The measured electron affinity of neodymium is 9.4 kJ/mol. The electron affinity of the europium atom is 11 kJ/mol. Gadolinium has an electron affinity of 20 kJ/mol. The electron affinity of terbium is 13 kJ/mol. The measured electron affinity of dysprosium is 1.5 kJ/mol. What is the electron affinity of ytterbium? It is zero or negative, since the atom doesn't bind an extra electron.